{"compound": "GaB2P3", "space_group": "P3m1, No. 156", "method": "PBEsol", "G_VRH [GPa]": 84.58, "Young's modulus (Voigt–Reuss–Hill average) [GPa]": 206.5, "elastic stiffness constant C11 [GPa]": 224.9, "elastic stiffness constant C12 [GPa]": 55.45, "elastic stiffness constant C13 [GPa]": 62.37, "elastic stiffness constant C33 [GPa]": 312.1}
{"compound": "AlIn2N2P", "space_group": "I-4m2, No. 119", "method": "SevenNet-0 (machine-learned potential)", "remark": "doubtful: it relaxed to a cell whose proportions differ from the given one's by over 8%", "G_VRH [GPa]": 14.62, "Young's modulus (Voigt–Reuss–Hill average) [GPa]": 41.75, "elastic stiffness constant C11 [GPa]": 139.3, "elastic stiffness constant C12 [GPa]": 52.39, "elastic stiffness constant C13 [GPa]": 88.99, "elastic stiffness constant C33 [GPa]": 135.5}
{"compound": "Ti2AgAl", "space_group": "I4/mmm, No. 139", "method": "PET-OMat-S (machine-learned potential)", "G_VRH [GPa]": 36.96, "Young's modulus (Voigt–Reuss–Hill average) [GPa]": 99.42, "elastic stiffness constant C11 [GPa]": 140.8, "elastic stiffness constant C12 [GPa]": 78.13, "elastic stiffness constant C13 [GPa]": 95.83, "elastic stiffness constant C33 [GPa]": 144.4}
{"compound": "Li4Zn4As3P", "space_group": "P-43m", "method": "PET-OMAD-S (machine-learned potential)", "G_VRH [GPa]": 44.04, "Young's modulus (Voigt–Reuss–Hill average) [GPa]": 106.5, "frequency of the highest optical mode at Γ in the computed cell [cm⁻¹]": 380.2, "mixing energy relative to LiZnP and LiZnAs in the F-43m structure [meV/atom]": 3.407, "Poisson's ratio from the Hill-averaged bulk and shear moduli": 0.209, "isotropic aggregate VP [km/s]": 5.117}
{"compound": "CdBi2O6", "space_group": "P-31m, No. 162", "method": "PET-OMat-S (machine-learned potential)", "G_VRH [GPa]": 34.40, "Young's modulus (Voigt–Reuss–Hill average) [GPa]": 91.44, "elastic stiffness constant C11 [GPa]": 181.9, "elastic stiffness constant C12 [GPa]": 101.5, "elastic stiffness constant C13 [GPa]": 52.72, "elastic stiffness constant C33 [GPa]": 94.80}
{"compound": "GaAlNP", "space_group": "R3m, No. 160", "method": "PET-OMat-S (machine-learned potential)", "G_VRH [GPa]": 53.68, "Young's modulus (Voigt–Reuss–Hill average) [GPa]": 136.1, "elastic stiffness constant C11 [GPa]": 158.8, "elastic stiffness constant C12 [GPa]": 49.73, "elastic stiffness constant C13 [GPa]": 62.98, "elastic stiffness constant C33 [GPa]": 227.3}
{"compound": "SrGaGeH", "space_group": "P3m1, No. 156", "system": "(0001) biaxial strain, ε = +2%", "method": "PBEsol", "G_VRH [GPa]": 39.66, "Young's modulus (Voigt–Reuss–Hill average) [GPa]": 91.89, "elastic stiffness constant C11 [GPa]": 122.0, "elastic stiffness constant C12 [GPa]": 22.98, "elastic stiffness constant C13 [GPa]": 19.16, "elastic stiffness constant C33 [GPa]": 60.14}
{"compound": "CuAu-type In0.5Ga0.5As", "method": "PBEsol", "G_VRH [GPa]": 32.38, "Young's modulus (Voigt–Reuss–Hill average) [GPa]": 82.58, "elastic stiffness constant C11 [GPa]": 109.2, "elastic stiffness constant C12 [GPa]": 26.69, "elastic stiffness constant C13 [GPa]": 46.68, "elastic stiffness constant C33 [GPa]": 92.45}
{"compound": "YInN2", "space_group": "P-4m2", "method": "PET-OMat-S+D3(BJ) (machine-learned potential)", "G_VRH [GPa]": 31.20, "Young's modulus (Voigt–Reuss–Hill average) [GPa]": 85.86, "elastic stiffness constant C11 [GPa]": 181.4, "elastic stiffness constant C12 [GPa]": 68.92, "elastic stiffness constant C13 [GPa]": 102.9, "elastic stiffness constant C33 [GPa]": 128.8}
{"compound": "B2AsSb", "space_group": "P-4m2, No. 115", "system": "(001) biaxial strain, ε = +1.2%", "method": "PBEsol", "G_VRH [GPa]": 100.2, "Young's modulus (Voigt–Reuss–Hill average) [GPa]": 231.2, "elastic stiffness constant C11 [GPa]": 249.6, "elastic stiffness constant C12 [GPa]": 18.64, "elastic stiffness constant C13 [GPa]": 62.32}
{"compound": "germanium-I", "method": "PET-MAD-S 1.6 (machine-learned potential)", "G_VRH [GPa]": 35.91, "Young's modulus (Voigt–Reuss–Hill average) [GPa]": 89.78, "elastic stiffness constant C11 [GPa]": 95.20, "elastic stiffness constant C12 [GPa]": 42.16, "elastic stiffness constant C44 [GPa]": 43.99, "Poisson's ratio from the Hill-averaged bulk and shear moduli": 0.250, "lab value": "shear modulus 52 GPa (300 K, sqrt(C44(C11-C12)/2) from single-crystal constants), Young's modulus 141 GPa (single crystal), C11 128.5 GPa, C12 48 GPa (diamond), C44 66.799 GPa (diamond, single crystal, 298 K), Poisson's ratio 0.273 (300 K)"}
{"compound": "wurtzite magnesium telluride", "method": "PET-OMAD-S (machine-learned potential)", "G_VRH [GPa]": 11.44, "Young's modulus (Voigt–Reuss–Hill average) [GPa]": 31.06, "elastic stiffness constant C11 [GPa]": 52.37, "elastic stiffness constant C12 [GPa]": 30.93, "elastic stiffness constant C13 [GPa]": 25.38, "elastic stiffness constant C33 [GPa]": 59.15}